{"formula": "CrTaO4", "sg": "P-421m", "xc": "r2SCAN", "shear modulus [GPa]": 113, "Young's modulus [GPa]": 292, "experiment": "CrTaO4 (alloy, P42/mnm): shear modulus = 107 GPa, Young's modulus = 268 GPa"}
{"formula": "Fe4Pt3O12", "sg": "P63/mmc", "xc": "r2SCAN+U", "shear modulus [GPa]": 71, "Young's modulus [GPa]": 189}